Computed values

| crystal | symmetry | system | method | mean atomic volume [A^3/atom] | experimental value |
|---|---|---|---|---|---|
| W8Al3B | P422 | - | DFT (LDA) | 14 | - |
| Rb3NaNp2Te6 | C2/m, #12 | - | r2SCAN+rVV10 | 38 | - |
| IrSn2 | Fm-3m, #225 | - | PBE0 | 21 | volume 21.22 Å³/atom (diffraction) |
| CeUBr2Cl4 | Pm, #6 | - | r2SCAN+U | 28 | - |
| SrBi2O4 | C2/m, #12 | ε_biax = +0.75% in the (100) plane | HSE06+D3(BJ) | 17 | - |
| Y2Pd3ZnSi4 | P-4m2 | +1% biaxial strain in the (001) plane | OFR2 | 17 | - |
| InGaAl2Sb4 | P222, #16 | - | PET-MAD-S 1.6 (machine-learned potential) | 24 | - |
| Cs2Zn3S4 | Ibam, #72 | - | r2SCAN+rVV10 | 25 | - |
| IrBi2 | C2/m, #12 | - | r2SCAN+rVV10 | 26 | - |
| Ga5RuO4 | P2/m, #10 | - | DFT (r2SCAN) | 13 | - |
| YMn2B2 | I4/mmm | - | DFT (r2SCAN) | 12 | - |
| K2LiGaF6 | Fm-3m, #225 | at a pressure of 7.5 GPa | PET-OMAD-S+D3(BJ) (machine-learned potential) | 11 | - |
| Y2SnSbTe3 | R3m, #160 | - | vdW-DF-cx | 32 | - |
| YWN3 | P21/m, #11 | - | DFT (r2SCAN) | 16 | - |
| ZrIrSn | P-62c, #190 | - | DFT (LDA) | 18 | ZrIrSn (P-62m): volume 18.88 Å³/atom (diffraction) |
| BeO | I4/m, #87 | - | DFT (r2SCAN) | 8 | BeO (P63mc): volume 6.90 Å³/atom (diffraction) |